Simulation summary

AgInSe₂(110)/CdGeAs₂(110)
functional: r2SCAN+rVV10 with dielectric-dependent hybrid r2SCAN band edges
remark: not checked against measurements
valence band offset Ev(AgInSe₂) − Ev(CdGeAs₂): -0.54 eV
conduction band offset Ec(AgInSe₂) − Ec(CdGeAs₂): 0.04 eV

orthorhombic Cd₄OS₃ in Pmn2₁, #31, vacant S site (Vac(S)), site 2a at 0 0.15 0.61
functional: DFT-HSE06
remark: further charges may be stable
transition level (2+/0) above Ev: 1.61 eV
transition level (2+/0) below Ec: 0.16 eV

FeAlO3 in Pna21
functional: r2SCAN+U
atomic volume: 9.9 Å3/atom
expt.: volume 9.85 Å³/atom (298 K, diffraction)

orthorhombic MnFeO(BO₃) in Pnma, #62
functional: r2SCAN+U
Curie temperature: 136 K
mean-field ordering temperature: 298 K
paramagnetic Curie–Weiss temperature: -447 K
magnon band width: 38 meV

Sc2CoNi3Si4 in P-4m2
functional: DFT-r2SCAN
plasma frequency ωp: 3.49 eV
rms electron group velocity at EF: 3.86 ×10⁵ m/s
bulk resistivity × electron mean free path: 16.6 ×10⁻¹⁶ Ω m²
lowest free-carrier plasma energy: 3.24 eV
highest plasma frequency ωp in any direction: 3.61 eV
resistivity scaling figure of merit ρλ for the best axis: 15.5 ×10⁻¹⁶ Ω m²

monoclinic Tl₂MoCl₂F₄ in C2/m, #12
functional: r2SCAN+U
antiferromagnetic transition temperature: 1.3 K
mean-field ordering temperature: 1.9 K
paramagnetic Curie–Weiss temperature: -1.2 K
magnon band width: 0.65 meV
highest magnon speed: 0.37 km s⁻¹
slowest spin-wave velocity vsw: 0.14 km s⁻¹

rhombohedral Ga₄Al₃PAs₆ in R3m, #160, on the lattice of In4Al3PAs6
functional: DFT-PBEsol
remark: without LO-TO splitting
highest optical phonon frequency at Γ: 355 1/cm

monoclinic Ba₂CuO₂I(101̄) surface in P2₁/m, #11
functional: DFT-r2SCAN
specific surface energy: 0.33 J/m2

Tl4NpTe4 in C2/m
functional: r2SCAN+rVV10
electron effective mass along an axis tilted 22 degrees from [101]: 3.1 m_0
me* along b: 3.5 m_0
electron effective mass along an axis tilted 3 degrees from [101̄]: 7.9 m_0

triclinic Ba₂La₂Cu₂Se₃S₃ in P1̄, #2, 2 + 2 superlattice
functional: DFT-r2SCAN
remark: doubtful
hole eff. mass (directional harmonic avg.): 1.561 m_0

NaCl(100)/PtP₂(100)
functional: r2SCAN+rVV10 with HSE06 band edges
valence band offset Ev(NaCl) − Ev(PtP₂): -2.26 eV
conduction band offset Ec(NaCl) − Ec(PtP₂): 2.67 eV

orthorhombic magnesium orthosilicate (Mg₂SiO₄) in Cmc2₁, #36, P-for-Si substitution (P(Si))
functional: DFT-HSE06
transition level (+/−) above Ev: 4.64 eV
transition level (+/−) below Ec: 2.11 eV

monoclinic Y₂Ag₂Te₃S in Cm, #8
functional: r2SCAN+rVV10 and r2SCAN
remark: signs depend on the cell's orientation
e11: 0.28 C m⁻²
e12: -0.02 C m⁻²
e13: -0.08 C m⁻²
e15: -0.12 C m⁻²
e24: -0.10 C m⁻²
e26: -0.10 C m⁻²

orthorhombic CeCrN₂ in Pnma, #62, double counting: following, bands: pbesol, kelvin: 600
functional: PBEsol+DMFT at 600 K with no 4f levels on trivalent Ce, paramagnetic
energy gap from paramagnetic DMFT: 0.0 eV
largest long-lived local moment of the paramagnet along a single axis from dynamical mean-field theory: 2.01 μ_B
largest instantaneous local magnetic moment along one axis from DMFT: 2.616 μ_B

Fm-3m ScS(100) on P63/mmc Sr(0001), fit 2
functional: r2SCAN+rVV10
W_sep: 0.996 J/m2
shortest distance across the interface: 2.94 Å
Φ(ScS) − Φ(Sr): -0.000380 eV

orthorhombic IST (In₃SbTe₂) in Immm, #71, (100) face, 8.6 Å film
functional: DFT (LDA)
electron work function: 4.67 eV

triclinic bismuth zinc titanate (Bi₂ZnTiO₆) in P1, #1
functional: r2SCAN+D4
atomic volume: 14.9 Å3/atom

triclinic arsenic dioxide (AsO₂) in P1̄, #2, at 600 K
functional: r2SCAN+rVV10
ω at 50% κph accumulation (100 nm grains): 59 1/cm
ω at 90% κph accumulation (100 nm grains): 300 1/cm

L12 PtCu₃
functional: PET-OMAD-S (machine-learned potential)
B0: 185 GPa

NiSc2TiO6 in R3
functional: r2SCAN+U
formation energy: -3.19 eV/atom

Pt₂Si₃(101̄0)/AgBr(100) junction
functional: r2SCAN+rVV10
shortest distance across the interface: 2.32 Å
interface dipole potential step ΔV: -0.52 eV

monoclinic Sb₆O₁₃ in P2₁/m, #11
functional: DFT-r2SCAN
hole effective mass along the b axis: 2.4 m_0
mh* along a: 7.4 m_0

tetragonal TiPd₁₂In₃ in P4/mmm, #123
functional: DFT-r2SCAN
shortest Pd–Pd distance: 2.72 Å
shortest Ti–Pd distance: 2.72 Å
shortest Pd–In distance: 2.80 Å

monoclinic CsAu(SO₄)₂ in P2₁/c, #14
functional: DFT-r2SCAN
O 2p PDOS per atom integrated over occupied states: 4.8
oxygen 2p band centre (filled states only, valence band top at zero): -2.98 eV

monoclinic Ca₅As₅P₃ in Cm, #8
functional: rev-vdW-DF2
remark: doubtful: it includes the strain energy of another functional's geometry
formation energy: -0.90 eV/atom

tetragonal IrCoGa₂ in P4/mmm, #123
functional: DFT-r2SCAN
electronic density of states near the Fermi level (within about 0.2 eV): 0.286 states/eV per atom
avg. Fermi velocity vF: 6.049 10⁵ m/s
spin polarization near EF: 23.61 %
maximum site-projected spin moment: 0.807 μ_B

Sr5N2S2 in C2/m, (010) surface, 9.7 Å film
functional: DFT (LDA)
remark: doubtful: it includes the strain energy of another functional's geometry
specific surface energy: 0.71 J/m2

orthorhombic PdZn₃ in Pmmn, #59
functional: DFT-r2SCAN
principal EFG component Vzz at the Pd site: -2.43 ×10²¹ V/m²
asymmetry parameter of the electric field gradient at Pd: 0.44
size of the Pd NMR quadrupolar coupling CQ: 38.7 MHz
highest nuclear quadrupole resonance frequency of palladium: 11.2 MHz

orthorhombic ErSeI in Pmmn, #59, p-type conduction
functional: DFT-HSE06
peak thermoelectric power factor per relaxation time at 300 K: 14 ×10¹⁰ W/(m K² s)
peak thermoelectric power factor per relaxation time at 600 K: 33 ×10¹⁰ W/(m K² s)
peak thermoelectric power factor per relaxation time at 900 K: 52 ×10¹⁰ W/(m K² s)

tetragonal LaTaAsO in P4/nmm, #129
functional: DFT-r2SCAN
average La Bader charge: 1.99 e
average Ta Bader charge: 0.75 e
average As Bader charge: -1.40 e
average O Bader charge: -1.34 e

tetragonal copper germanide (Cu₃Ge) in P4/mmm, #123, on the lattice of Pd3Ge
functional: DFT-r2SCAN
electrical resistivity at 300 K: 19.1 uOhm cm

tetragonal Ti₂CuGe in P4/mmm, #123, +1% biaxial strain in the (001) plane
functional: optB88-vdW
remark: without LO-TO splitting
highest optical phonon frequency at Γ: 296 1/cm